[vdW-DF-cx] SnCl2 (space group C2/m): average volume per atom = 27.0 Å³/atom; vs observed: SnCl2 (Pnma): volume = 26.49 Å³/atom (diffraction)
[r2SCAN+U] gadolinium iron garnet (Gd3Fe5O12): first-neighbor distance r(Fe–O) = 1.87 Å, first-neighbor distance r(Gd–O) = 2.38 Å
[DFT-r2SCAN] Cu2Al2TeSe3 (space group C2): absolute value of eQV_zz/h at the aluminum nucleus = 0.561 MHz, highest pure quadrupole resonance frequency of aluminum = 0.151 MHz, electric field gradient Vzz at Te = -18.4 ×10²¹ V/m², electric field gradient asymmetry η at the tellurium nucleus = 0.82
[PET-OMat-S (machine-learned potential)] BaAl2Si2 (space group P-3m1): average volume per atom = 24.7 Å³/atom; vs observed: BaAl2Si2 (Pnma): volume = 23.17 Å³/atom (90 K, diffraction)
[DFT-r2SCAN] Ba2Ag2SeSF2 (space group P4mm): incompressibility = 55 GPa
[DFT-r2SCAN] La2YSbO7 (space group Imma), 121Sb Mössbauer spectroscopy: δ(Sb) relative to InSb = 7.98 mm/s, quadrupolar coupling constant at the Sb nucleus = -4.79 mm/s, electric field gradient Vzz at Sb = 10.9 ×10²¹ V/m², electric field gradient asymmetry η at the antimony nucleus = 0.33
[r2SCAN+rVV10] amorphous Hf37La31Al25Zr7 oxide (remark: a learned potential made the glass): harmonic heat capacity at 500 K = 0.405 J/(g K), harmonic heat capacity at 600 K = 0.418 J/(g K)
[r2SCAN+rVV10] TlAsO3 (space group R-3): calculated minimum direct band gap with spin-orbit coupling = 2.75 eV
[DFT-r2SCAN] HfRh4Zn3(101) (space group P4/mmm), top layer half a plane of Rh, then HfZn and, on the other side, top layer half a plane of Rh, then 2 Zn: surface energy averaged over both terminations = 2.39 J m⁻², azimuthally averaged mean surface stress (tensile > 0) = 1.8 N/m
[DFT-HSE06] ordered RuGe0.5Sn0.5(110) (space group P4/mmm), 4.4 Å film: calculated E_gap = 0.00 eV
[optB88-vdW] TiTa2NbS8 (space group P2/m), +5.4% shear strain between [100] and [001]: DOS within ~0.4 eV of EF = 0.496 states/eV per atom
[r2SCAN with HSE06 band edges] Lu5Si3 on top of 6H-SiC(000-1) (remark: this method failed its lab check): barrier height ΦBn = 1.82 eV, barrier height ΦBp = 1.09 eV
[MS0] C12H8N2Te4 (space group P-1): DOS within ~0.4 eV of EF = 0.080 states/eV per atom
[HSEsol] 2H-WSe2 (space group P63/mmc), +1% uniaxial strain along [11-20]: calculated E_gap = 1.42 eV; vs observed: WSe2 (P63/mmc): band gap = 1.2 eV (n-type)
[r2SCAN+rVV10] Cs2Rb3AuP2 (space group P63/mmc): ab-plane effective electron mass = 0.38 m_e, me*[001] = 0.36 m_e
[Boltzmann equation in r2SCAN] Mg2SiO4 (space group Fd-3m): coherence fraction κC/(κP + κC) at room temperature from r2SCAN BTE calculations = 1.98 %, max-to-min anisotropy ratio of the phonon thermal conductivity at room temperature from r²SCAN BTE calculations = 1.00, smallest eigenvalue of the κL tensor at room temperature (r2SCAN-BTE) = 33.17 W m⁻¹ K⁻¹, mean ratio of phonon line width to phonon frequency at room temperature (DFT-BTE, r2SCAN) = 0.79 %, orientation-averaged phonon thermal conductivity at room temperature from r²SCAN Boltzmann transport calculations = 33.17 W m⁻¹ K⁻¹, r2SCAN orientationally averaged lattice thermal conductivity κ_lat for 20 nm grains at room temperature = 10.42 W m⁻¹ K⁻¹; vs observed: Mg2SiO4 (forsterite, Pnma): thermal conductivity = 3.336 W/(m K) (ceramic)
[HSE06 with spin–orbit coupling] CuBC4N4 (space group P-43m), n-type conduction: thermopower at 600 K for a doping level of 1e+18 cm⁻³ = -849 μV/K, thermopower at 600 K for a doping level of 1e+19 cm⁻³ = -650 μV/K, thermopower at 600 K for a doping level of 1e+20 cm⁻³ = -452 μV/K, thermopower at 600 K for a doping level of 1e+21 cm⁻³ = -256 μV/K
[r2SCAN+U shifted to the HSE06 gap] szomolnokite (FeSO4·H2O): static index of refraction (electronic only) = 1.65, electronic part of the relative permittivity (εel) = 2.72, n(589 nm) = 1.66, long-wavelength refractive-index anisotropy = 0.062, Δn at 589 nm = 0.065, Vd = 60; vs observed: refractive index = 1.623 (szomolnokite, at 589 nm)
[r2SCAN+rVV10] TlSmS2 (space group R-3m): 1D u_rms(Tl) at 298 K = 0.149 Å, 1D u_rms(Sm) at 298 K = 0.091 Å, 1D u_rms(S) at 298 K = 0.097 Å
[DFT-r2SCAN] MgPd2ZnAl2 (space group P-3m1): imaginary dielectric function ε2 (interband only) at 0.5 eV = 62, imaginary dielectric function ε2 (interband only) at 0.75 eV = 31, imaginary dielectric function ε2 (interband only) at 1 eV = 20, imaginary dielectric function ε2 (interband only) at 1.25 eV = 18, imaginary dielectric function ε2 (interband only) at 1.5 eV = 15, imaginary dielectric function ε2 (interband only) at 2 eV = 17
[DFT-PBEsol] Ba2MnTeO6 (space group Fm-3m): VRH Poisson's ratio = 0.369, vL (polycrystal) = 5.223 km s⁻¹, transverse elastic wave velocity in the polycrystal = 2.378 km s⁻¹, Debye temperature from elastic wave velocities = 334.2 K
[DFT-r2SCAN] rhombohedral BiFeO3, -3% biaxial strain in the (0001) plane, other dimensions held: lowest q = 0 optical phonon frequency ν_opt (minus sign if imaginary) = 96.38 cm^-1
[r2SCAN+rVV10 with HSE06 band edges] PtS(101)/SrO2(001) interface: barrier height for holes going from PtS to SrO2 = 2.33 eV, barrier height for electrons going from SrO2 to PtS = -0.812 eV
[DFT-r2SCAN] Sr2Ta2O7 (space group Cmcm), O 1s photoelectron line, reference: IrO2, in space group 136: electron binding energy with the valence band edge Ev taken as zero = 528.02 eV, binding energy shift ΔEB = -1.98 eV, initial-state term of the binding energy shift ΔEB = -3.53 eV, core-hole screening contribution to the binding energy shift = 1.55 eV
[DFT-r2SCAN] Sr2Pd5Au5 (space group Pmmm): density of states at the Fermi level with spin-orbit coupling = 0.34 per eV per atom
[DFT-r2SCAN] CaAl2S4 (space group Pnma): first-neighbor distance r(Al–S) = 2.24 Å, first-neighbor distance r(Ca–S) = 2.78 Å
[r2SCAN+U] mcconnellite (CuCrO2), at 600 K: κL along a in a single 100 nm grain = 14 W m⁻¹ K⁻¹, intragranular κ_lat along the b axis (grain size 100 nm) = 14 W m⁻¹ K⁻¹, single-grain lattice thermal conductivity κl (c axis, 100 nm grain) = 18 W m⁻¹ K⁻¹
[r2SCAN+rVV10] C12H9Cl2N3O4 (space group P-1): electron band mass = 8.10 m_e
[phonons at Γ and the response to a field (r2SCAN+rVV10)] BaSn2S3 (space group P21/m): static dielectric constant used in AMSET = 20.7, effective polar-mode energy Epo = 25 meV
[r2SCAN+U+rVV10] VMoO5 (space group P1): electron effective mass at 12° from the normal to the bc plane = 2.8 m_e, conduction-band effective mass at 12° to the b direction = 3.5 m_e, me* (6° from c*) = 15 m_e
[r2SCAN+rVV10, without spin-orbit coupling, at 300 K] BaPbS2 (space group P21/c): conduction-band density of states effective mass = 0.56 m_e, m*_DOS,h = 0.75 m_e
[r2SCAN+rVV10] LaNiBi2 (space group P4/nmm): mean Bader basin volume V_Bader of La = 23.1 Å^3, mean Bader basin volume V_Bader of Ni = 15.4 Å^3, mean Bader basin volume V_Bader of Bi = 32.5 Å^3